film of LaN(100) on Si(110), lattice match 4 by r²SCAN+rVV10 => work of interfacial separation 1.43 J/m2, smallest cross-interface atomic separation 1.76 angstrom, interface dipole barrier -2.80 eV
Fe8Ba6S15 (#87), (100) surface, outermost layer S, subsurface a half layer of Ba, 2 S and 2 Fe, from the bulk band edges by r2SCAN => conduction band minimum below the vacuum level 3.80 eV
alpha-Ge, nearest-neighbor As_Ge–P_Ge pair by HSE06 (remark: shallow levels aren't counted) => q_max (most positive stable charge) 2 e, lowest stable charge state 0 e
Mo3Te2S4 (P3m1) by r²SCAN+rVV10 => N(E_F) with SOC 0.09 per eV per atom
Zn2CdO3 (#9) by r²SCAN+SOC (remark: The undoped crystal's own electrons and holes change the coefficient by 10 μV/K or more up to 10¹⁸ per cm³ at 600 K and up to 10¹⁹ at 900 K, and the second set's often at heavier doping and lower temperature too. Those values, of which some even have their sign reversed, hang on the gap, and on giving electrons and holes the same relaxation time. r2SCAN usually makes a gap too narrow. HSE06 gives these bands a gap of 1.72 eV) => thermoelectric power of the undoped crystal along its lowest-resistivity direction at 300 K -770 uV/K, thermoelectric power of the undoped crystal along its lowest-resistivity direction at 600 K -358 uV/K, thermoelectric power of the undoped crystal along its lowest-resistivity direction at 900 K -228 uV/K, thermoelectric power of the undoped crystal along its second-best conducting axis at 300 K -813 uV/K, thermoelectric power of the undoped crystal along its second-best conducting axis at 600 K -370 uV/K, thermoelectric power of the undoped crystal along its second-best conducting axis at 900 K -236 uV/K
MgCa2SrO4 (#65) by PBEsol => atomic volume 13.3 Å3/atom
NbTa3Ti (#12) by r2SCAN => compression modulus 176 GPa
PtRhTiSc (#216) by r2SCAN => N(E_F) with SOC 0.97 per eV per atom, atomisation energy per atom including spin-orbit effects 5.71 eV atom⁻¹
SnHgCu2SeS3 (#8), Al_Sn by r²SCAN with HSE06 band edges => (0/1-) acceptor level above the valence band 0.05 eV, (0/1-) acceptor level below the conduction band 0.57 eV
AlBiO3 (#160) by GW (G0W0 from r²SCAN) => calculated E_g (direct) 4.55 eV, quasiparticle renormalization factor Z at the VBM 0.76, Z(CBM) 0.83, calculated electronic band gap E_g with SOC included 3.91 eV, calculated smallest same-k valence-to-conduction gap with SOC 4.18 eV
Hg3Rb4F10 (#139) by r2SCAN => formation energy -2.25 eV atom⁻¹
MnGe2SSe2 (#44) by HSE06 => largest local magnetic moment (spin contribution) 4.510 Bohr magnetons
Ca4PNSe (#63), (110) surface, outermost layer a half layer of Ca, subsurface Ca, from the bulk band edges by HSE06 => conduction band minimum below the vacuum level 0.72 eV
RbO3 (P21/c), (10-1) surface, ending in O over Rb, from the bulk band edges by r2SCAN => surface ionization potential 4.94 eV
AgMgSc3 (#63) by r2SCAN (remark: metallic, and in good metals electrons carry most of the heat) => ratio of bulk modulus to shear modulus 2.04, longitudinal sound velocity v_L 5.10 km s⁻¹, transverse wave speed c_T 2.78 km s⁻¹, Debye-averaged speed of sound 3.10 km s⁻¹, Debye temperature (Θ_D) 329 K, minimum lattice thermal conductivity 0.75 W/m·K
Be2C (#225) by r2SCAN => atomic volume 6.7 Å3/atom; vs lab value: volume 6.77 Å³/atom (diffraction)
film of CrSi2(10-10) on Cu2O(110) by r²SCAN+rVV10 => smallest cross-interface atomic separation 1.90 angstrom
In3Y9C2 (#164) by r2SCAN => elastic shear modulus 51.8 GPa, Young's modulus 123 GPa, Poisson's ratio (μ) 0.19, ρ_calc 5.47 g cm⁻³, inverse volume compressibility 66.5 GPa, elastic anisotropy index Aᵁ 0.04
scheelite-type WBaO4 (#88) by revPBE+D3 => elastic tensor component C33 77.9 GPa, elastic tensor component C44 26.7 GPa, elastic tensor component C66 32.1 GPa
Ti4Hf3C2N5 (#160), Zr_Hf (site 2 of 3), 16.7% Zr by r2SCAN => a 3.121 angstrom, c-axis length 53.21 angstrom, ⟨d⟩ from the doped site to its 6 NNs 2.251 angstrom, volume change per atom 0.230 %
Sr2BaTe3 (#164), hole-type charge carriers by HSE06+SOC => S (900 K, doping 1e+18 cm⁻³) 607 uV/K, S (900 K, doping 1e+19 cm⁻³) 409 uV/K, S (900 K, doping 1e+20 cm⁻³) 219 uV/K, S (900 K, doping 1e+21 cm⁻³) 72 uV/K
Ru4TaTi3 (#139), 99Ru Mössbauer spectrum by r2SCAN => δ_IS (Ru, rel. to Ru metal) 0.01 mm/s, eQV_zz(Ru) -0.01 mm/s, principal component of the electric field gradient at the ruthenium site -0.118 ×10²¹ V/m², asymmetry parameter η of the Ru EFG tensor 0.01
MgPb3Hg2Te6 (C2) by PBEsol (remark: doubtful) => hole conductivity effective mass (directional harmonic mean) 0.635 m_0
Al3Au4MgSr2 (#115) by r2SCAN => electron–phonon coupling constant λ 0.61, Σλ_ν/λ for the three lowest phonon branches (ν = 1–3) 35 %, superconducting transition temperature 1.3 K, T_c (anisotropic) 1.4 K, critical temperature T_c estimated with McMillan's equation 1.6 K, superconducting transition temperature from the Allen–Dynes formula 1.7 K